Simulation summary

scattering in proportion to the density of states in r2SCAN with spin-orbit coupling run on LiTl5Ag4S10 (I-4), temperature: 300 finished: thermopower of the undoped material at 300 K with DOS-proportional scattering = -162 μV K⁻¹
r2SCAN meta-GGA run on alpha-VIr (Cmmm) (remark: With all its spins parallel, the crystal lies 0.47 meV per spin above this order in r2SCAN, which is far less than in the model. So its spins don't follow the model, and none of these values can be relied on) finished: Weiss constant θ = -62 K
r2SCAN meta-GGA run on hexagonal V2WB6 (P6/mmm, no. 191) finished: R(450 nm) = 50 %, R(550 nm) = 60 %, R(633 nm) = 70 %, R(650 nm) = 73 %
HSEsol+SOC run on trigonal InAuNiSn (P3m1, no. 156) finished: average DOS within approximately ±0.2 eV of the Fermi level = 0.379 states/eV per atom, mean Fermi speed = 9.897 10⁵ m/s
DFT-LDA run on rhombohedral In3Ga2P2Sb3 (R3m, no. 160) finished: softest optical mode frequency at q = 0 (negative if unstable) = 27.93 1/cm
r2SCAN meta-GGA run on monoclinic Ba5AsP7 (Cm, no. 8) finished: d_avg (Ba site to first-shell neighbours) = 3.392 Å
r2SCAN, for the best-conducting or the mean polarisation run on cubic PtIn2 (Fm-3m, no. 225) (remark: above a zero of ε1 at 2.61 eV that is too damped to count) finished: lowest plasmon energy (best-conducting or mean polarization) = 12.91 eV
r2SCAN meta-GGA run on orthorhombic Zr3Co3GaSi2 (Pnma, no. 62) finished: net magnetic moment μ = 0.0 μ_B/atom
LAK run on tetragonal TaV2Ge2 (P4/mbm, no. 127), -1% uniaxial deformation along [100] finished: cell volume per atom = 15 A^3/atom
r2SCAN meta-GGA run on Rh4PdGa3 (P4/mmm) finished: modulus of rigidity (G) = 70.0 GPa, elastic modulus (E) = 189 GPa, ν = 0.35, density ρ = 10.9 g/cm³, hydrostatic bulk modulus = 210 GPa, elastic anisotropy index Aᵁ = 1.2
r2SCAN meta-GGA run on tetragonal NaBiWO4(SeO4) (I-4, no. 82) finished: modulus of rigidity (G) = 32.9 GPa, elastic modulus (E) = 87.1 GPa, ν = 0.32, density ρ = 6.61 g/cm³, hydrostatic bulk modulus = 81.2 GPa, elastic anisotropy index Aᵁ = 0.40
r2SCAN meta-GGA run on tetragonal K3CmF8 (I4/mmm, no. 139) finished: total moment μ_tot = 5 μB per formula unit, saturation magnetic polarisation Js = 0.29 T
r2SCAN+U run on Fe3B7O13I boracite (F-43c, no. 219) finished: average QTAIM atomic volume of Fe = 10.9 Å3, average QTAIM atomic volume of B = 1.2 Å3, average QTAIM atomic volume of O = 11.6 Å3, average QTAIM atomic volume of I = 35.9 Å3
r2SCAN+rVV10 with HSE06 band edges run on Ir2P(111)/AlN(10-10), coincidence cell 2 (remark: this method failed a lab check: a barrier's change between two metals on one substrate) finished: ΦBn = 3.29 eV, ΦBp = 2.35 eV
r2SCAN meta-GGA run on cubic potassium niobium oxide (KNbO3) (Pm-3m, no. 221) finished: formation energy from the elements = -2.8 eV per atom; vs observed: KNbO3 (orthorhombic perovskite, Amm2): formation enthalpy = -1336 kJ/mol (powder, 298 K, oxide melt solution calorimetry with thermochemical cycle)
r2SCAN meta-GGA run on tetragonal Hf5MoSi4(201) slab (P4/m, no. 83) finished: r2SCAN E_ads(H2O, molecular) = -1.11 eV
r2SCAN meta-GGA run on tetragonal NiGaSn(201) slab (P4/nmm, no. 129), spin polarization neglected finished: work function Φ = 4.5 eV
r2SCAN+rVV10 run on monoclinic C14H14N4O3S (P2_1, no. 4) finished: hole effective mass along [101] = 9.2 m0
DFT (PBEsol) run on NbWGe2Si2 (Cmmm) finished: softest optical mode frequency at q = 0 (negative if unstable) = 147.8 1/cm, electron-phonon coupling parameter = 0.222, electronic mean free path ℓ at 300 K = 13.40 nm
r2SCAN meta-GGA run on Zr5AgIn4 (P4/mmm) finished: 400–700 nm absorption cross section per volume of a sphere in water in the small-particle limit = 15 μm²/μm³, 700–1350 nm absorption cross section per volume of a sphere in water in the small-particle limit = 7.0 μm²/μm³
DFT (PBEsol) run on hexagonal KLaO2 (P6_3/mmc, no. 194) finished: GH = 33.23 GPa, Young's modulus E in the Hill approximation = 86.17 GPa, elastic tensor component C11 = 164.2 GPa, elastic tensor component C12 = 60.60 GPa, elastic tensor component C13 = 28.29 GPa
r2SCAN+U run on monoclinic SrCrF5 (C2/c, no. 15) (remark: without LO-TO splitting) finished: highest Γ-point phonon frequency = 596 1/cm
Boltzmann equation in PET-MAD, on a structure that the potential relaxed and DFT didn't run on rhombohedral GaAlB2O6 (R-3, no. 148), temperature: 300 finished: wave-like tunneling fraction of κL at 300 K from the Boltzmann transport equation with a machine learning potential = 2.12 %, 4-phonon scattering normalised by total scattering for heat-transporting modes at 300 K (phonon Boltzmann equation, MLFF) = 3.6 %, mean free path above which phonons carry half of the heat at 300 K (Boltzmann transport, machine-learned potential) = 42.2 nm, lattice thermal conductivity κa at 300 K (Boltzmann transport, ML potential) = 18.33 W/m-K, BTE-calculated LTC along the b axis at 300 K using a machine-learning force field (MLFF) = 18.33 W/m-K, c-axis κ_lat at 300 K from Boltzmann transport with a machine-learned force field = 17.87 W/m-K
r2SCAN meta-GGA run on ZrNbZn6 (P4/mmm) finished: room-temperature resistivity = 28 μΩ cm